According to r2SCAN+rVV10, KC8 in R3m, #160 has a volume of 12.6 Å³ per atom.
According to r²SCAN, ScZr in P-6m2 has a volume of 24.0 Å³ per atom.
According to r2SCAN+rVV10, BiF4 in P4/nbm, #125 has a volume of 13.8 Å³ per atom.
When KBiO2 (C2/c) is measured, the volume is 18.92 Å³/atom (diffraction). According to r2SCAN+rVV10, KBiO2 in I4/mcm, #140 has a volume of 17.3 Å³ per atom.
According to r²SCAN, ZrNi3Be2 in P6/mmm, #191 has a volume of 11.4 Å³ per atom.
According to r²SCAN, RbLiPdAs2 in Cmcm, #63 has a volume of 23.6 Å³ per atom.
In the lab, RbInSe2 (C2/c) shows a volume of 32.77 Å³/atom (diffraction). According to r2SCAN+rVV10, RbInSe2 in I-42d, #122 has a volume of 33.1 Å³ per atom.
At the r2SCAN+rVV10 level, K4S3Cl2 in Cmc2_1, #36 shows a volume of 28.4 Å³ per atom.
According to r²SCAN, CaSn in Cmcm, #63 has a volume of 30.3 Å³ per atom.
According to r²SCAN, AgF3 in P6_322, #182 has a volume of 13.5 Å³ per atom.
At the EAM (force field) level, TaWMoAl in F-43m, #216 shows a volume of 16.9 Å³ per atom.
At the optB86b-vdW level, Li4PdSe2S in C2/m, #12 shows a volume of 17.5 Å³ per atom.
At the r²SCAN level, TaMoS4 in Pmm2 shows a volume of 21.6 Å³ per atom.
According to r²SCAN, BaMg3PbBiF in P4/nmm, #129 has a volume of 26.7 Å³ per atom.
According to PBEsol, ScPdSn in F-43m, #216 has a volume of 21.1 Å³ per atom.
When RhTe2 (Pa-3) is measured, the volume is 22.27 Å³/atom (diffraction). According to r²SCAN, pyrite-type RhTe2 has a volume of 22.9 Å³ per atom.
According to PBE, NaCd3 in Pm-3m, #221 has a volume of 24.0 Å³ per atom.
At the rigid-ion Morse (force field) level, ilmenite-type MgSnO3 in R-3 shows a volume of 11.5 Å³ per atom.
At the r2SCAN+D4 level, Mo2B2TeSe5 in P3m1, #156 shows a volume of 19.9 Å³ per atom.
According to r²SCAN, Zr2Pt5In4 in P3m1, #156 (non-spin-polarized) has a volume of 19.2 Å³ per atom.
At the r²SCAN level, Sr2AsF in Pnma, #62 shows a volume of 26.1 Å³ per atom.
At the PBE level, NaCoAlH5 in P4/nmm, #129 shows a volume of 8.2 Å³ per atom.
According to r2SCAN+rVV10, Cs3CuAu2Sb2 in C2/m, #12 has a volume of 35.0 Å³ per atom.
At the LDA level, SrAlSiH in P3m1, #156 shows a volume of 17.9 Å³ per atom.